DFT results

With RPBE, we obtain for the In$_4$BiTe$_3$ (001) surface (space group I4/mmm, tetragonal) a specific surface energy of 0.14 J m-2. Calculations on GaCuPdIr (space group F$\bar{4}$3m, cubic) with SOGGA yield a lowest zone-centre optic mode frequency (negative when imaginary) of 152.8 cm-1. With PBEsol, we obtain for the (100) surface of Sr3SeTe2 (space group Immm) (9.1 Å film) a surface electron affinity χ of 2.50 eV. With HSE06, we obtain for PtScP (space group F$\bar{4}$3m, cubic) a calculated VBM–CBM gap of 0.68 eV. Calculations on Zn$_2$Fe$_2$Ba$_2$GeAs$_3$ (space group Pm, monoclinic) with r²SCAN yield a B$_0$ of 56 GPa. With r²SCAN, we obtain for LaMgPd2Al (space group I-4m2) a volume per atom of 20.6 Å³/atom. Calculations on the NiMg$_{15}$O$_{16}$ (210) surface (space group P4$_2$/mmc, tetragonal) (non-spin-polarized) with r²SCAN (remark: perhaps lowered by a distortion) yield a specific surface energy of 0.09 J m-2. With r2SCAN+SOC, we obtain for Ru$_4$V$_3$Ta (space group R$\bar{3}$m, rhombohedral) a local orbital moment on Ta for spin quantisation along the c axis of -0.003 μ_B and a local orbital moment on Ta for spin quantisation along the a axis of -0.006 μ_B. Calculations on RuNb$_2$B$_2$ (space group P4/mbm, tetragonal) with r²SCAN yield a wavelength of the reflectance dip of 510 nm and a reflectance at the local minimum of the reflection spectrum of 48 %. With r²SCAN, we obtain for AuCuO$_2$ (space group R$\bar{3}$m, rhombohedral) a zz component of the Cu electric-field-gradient tensor in its principal axis system of 0.25 ×10²¹ V/m², a quadrupole asymmetry parameter for copper of 0.70, a magnitude of e²qQ/h at the Cu site of 1.31 MHz, a highest Cu NQR frequency of 0.704 MHz, a zz component of the O electric-field-gradient tensor in its principal axis system of 6.36 ×10²¹ V/m² and a quadrupole asymmetry parameter for oxygen of 0.08. Calculations on γ(H)-MoBi$_2$O$_6$ with B3LYP (remark: it relaxed far from the starting structure) yield a volume per atom of 16.3 Å³/atom. As measured, MoBi2O6 (Pca21) has a volume of 13.64 Å³/atom (diffraction). With r²SCAN, we obtain for silver bismuth sulfide (AgBiS$_2$) (space group P3$_1$21, trigonal) a total magnetic moment per atom of 0.00 μB per atom. Calculations on a $\mathrm{V_{Se}}$ center in OsSbSe (space group P2$_1$/c, monoclinic) with DD-RSH-CAM (remark: further charges may be stable) yield a (+/0) level relative to the valence band maximum of 0.54 eV, a (+/0) level's depth below the conduction band minimum of 1.08 eV, a (0/-) level relative to the valence band maximum of 0.59 eV, a (0/-) level's depth below the conduction band minimum of 1.03 eV, a (-/2-) level relative to the valence band maximum of 0.78 eV and a (-/2-) level's depth below the conduction band minimum of 0.85 eV. Calculations on C$_{11}$H$_7$ClO$_3$ (space group P$\bar{1}$, triclinic) with r2SCAN+rVV10 yield a hull distance of 261 meV per atom, a cohesive energy of 5.30 eV/atom and a ρ$_{calc}$ of 1.67 g/cm³. Calculations on Pd$_2$Y$_2$O$_7$ (space group Fd$\bar{3}$m, cubic) with r²SCAN yield an Y root mean square displacement (1D RMSD) at 0 K of 0.036 Å, a Pd root mean square displacement (1D RMSD) at 0 K of 0.028 Å and an O root mean square displacement (1D RMSD) at 0 K of 0.052 Å. Calculations on BaBiO2Br (space group I4mm) with PBEsol yield a lowest zone-centre optic mode frequency (negative when imaginary) of 63.27 cm-1, a ⟨ε$_∞$⟩ of 5.220, a polarization-averaged long-wavelength refractive index of 2.285 and an optical birefringence (extraordinary minus ordinary) of -0.238. Calculations on SnB$_4$S$_7$ (space group Pmn2$_1$, orthorhombic) with r²SCAN (remark: signs depend on the cell's orientation) yield a r33 (electronic contribution) of 1.22 pm/V, a r13 (electronic contribution) of -0.85 pm/V, a r23 (electronic contribution) of -0.51 pm/V, a r51 (electronic contribution) of -0.97 pm/V and a r42 (electronic contribution) of -0.55 pm/V. With r²SCAN, we obtain for Y6In2N (space group Fm-3m) (remark: the magnetic order is undecided) a maximum magnetic moment on an individual atom of 0.03 μ_B, a magnetization of 0.03 T and a magnitude of the spin polarization at the Fermi level of 15 %. With ensemble Monte Carlo (on r2SCAN's valleys corrected by HSE06, with an input set by hand), we obtain for HgAg$_2$SiS$_4$ (space group I$\bar{4}$2m, tetragonal) (bands: hse06, direction: fastest, kelvin: 300, field: 100, length: 50, screening: 0.0232) (remark: with an input chosen by hand) a peak electron drift velocity of 1.38 10⁷ cm/s, a field strength at which the electron drift velocity rises to 90% of its maximum of 18 kV/cm, a relative decrease in electron velocity between the peak-velocity field and twice that field of 17 %, an electron drift velocity v$_d$ at E = 100 kV/cm of 0.98 10⁷ cm/s, a mean electron energy ⟨E⟩ (F = 100 kV/cm) of 0.584 eV and an electron v$_{avg}$ from x = 0 to 50 nm under an applied field of 100 kV/cm of 2.84 10⁷ cm/s. With HSE06, we obtain for AgPm$_3$O$_6$ (space group P$\bar{1}$, triclinic) (remark: 4f levels left out) a calculated VBM–CBM gap of 2.46 eV. Calculations on Sc$_8$SbAs$_3$Te$_4$ (space group R$\bar{3}$m, rhombohedral) with r²SCAN yield a number of electrons in occupied 3d states per Sc atom of 1.9, an occupied Sc 3d band center relative to the Fermi level of -2.85 eV, a number of electrons in occupied 5s states per Sb atom of 1.6, an occupied Sb 5s band center relative to the Fermi level of -10.10 eV, a number of electrons in occupied 5p states per Sb atom of 4.0 and an occupied Sb 5p band center relative to the Fermi level of -3.13 eV. Calculations on MnBaSe$_3$ (space group C2/c, monoclinic) with r2SCAN+rVV10 yield a zz component of the Ba electric-field-gradient tensor in its principal axis system of 8.09 ×10²¹ V/m², a quadrupole asymmetry parameter for barium of 0.05, a magnitude of e²qQ/h at the Ba site of 46.1 MHz, a highest Ba NQR frequency of 23.1 MHz, a zz component of the Mn electric-field-gradient tensor in its principal axis system of -1.40 ×10²¹ V/m² and a quadrupole asymmetry parameter for manganese of 0.66. With vdW-DF, we obtain for Sc$_4$SSe$_5$ (space group C2/m, monoclinic) a N(E) within ~0.2 eV of E$_F$ of 0.122 states/eV per atom. Calculations on La$_2$AsTe (space group Pmmn, orthorhombic) with PBEsol yield a B$_0$ of 66 GPa.